Computed values

Compound & Space group & System & measured & Functional & Result \\
\hline
demicheleite-(I) (BiSI) & - & +3% strain applied along the [010] axis & unstrained BiSI (Pnma): smallest direct gap = 1.63 eV (room-temperature photoluminescence peak) & PBE0@PBE & calculated lowest direct bandgap 3.122 eV \\
orthorhombic Be$_{2}$Ni$_{3}$Hf & Imma, #74 & - & - & r2SCAN meta-GGA & volume 11.2 Å^3/atom \\
SnS:Tl (50% SnSe, [Tl] = 10^19.04 cm⁻³, growth temperature 300 °C, anion share 1) & - & - & - & HSE (33% exact exchange) & acceptor transition level relative to the VBM 0.00231 eV \\
rhombohedral WLaN$_{3}$ & R3c, #161 & - & - & r2SCAN meta-GGA & volumetric mass density 9.34 g/cm3; crystal binding energy relative to isolated atoms 6.47 eV per atom \\
alpha-SnSe & Pnma, #62 & - & band gap = 0.9 eV (Pnma, indirect) & GW (G0W0@r2SCAN) & calculated band gap E$_{g}$ 1.44 eV \\
K8Te3Se & Pm-3m & - & - & PBEsol+D3(BJ) & E$_{f}$ -1.11 eV per atom \\
rhombohedral In$_{4}$Pt$_{4}$Li & R$\bar{3}$m, #166 & - & - & r2SCAN meta-GGA & volume 18.2 Å^3/atom \\
UO2(SeO3) & P21/m & (001) surface & - & HSE06, with the vacuum from r2SCAN+rVV10 & HSE06 depth of the valence band maximum below the vacuum level 7.89 eV; HSE06 electron affinity of the most stable surface 3.66 eV \\